Calculated properties

At the PW91 level, ordered Mg₀.₇₅Zn₀.₂₅O in No. 123 shows a V/N of 9.9 Å3/atom.
At the GGA-PBE level, Cs₃AuSn₄ in No. 59 shows a V/N of 45.1 Å3/atom.
At the GGA-PBE level, cesium hexafluorobismuthate (CsBiF₆) in No. 63 shows a V/N of 36.8 Å3/atom. As measured, CsBiF6 (R-3) has a volume of 18.78 Å³/atom (diffraction).
According to GGA-PBEsol, ordered Sc₀.₅Al₀.₅N in No. 160 (+0.8% uniaxial strain along [1-100]) has a V/N of 12.4 Å3/atom.
At the r²SCAN level, Ta₃Mo in No. 123 shows a V/N of 17.3 Å3/atom.
At the GGA-PBEsol level, Cd2ZnS3 in Imm2 shows a V/N of 22.8 Å3/atom.
At the GGA-PBEsol level, kotulskite (PdTe) in P63/mmc (at 1 GPa) shows a V/N of 20.8 Å3/atom. Experimentally, PdTe (P63/mmc) at ambient pressure has a volume of 21.17 Å³/atom (diffraction).
According to HSEsol, In2IBr in Amm2 has a V/N of 33.5 Å3/atom.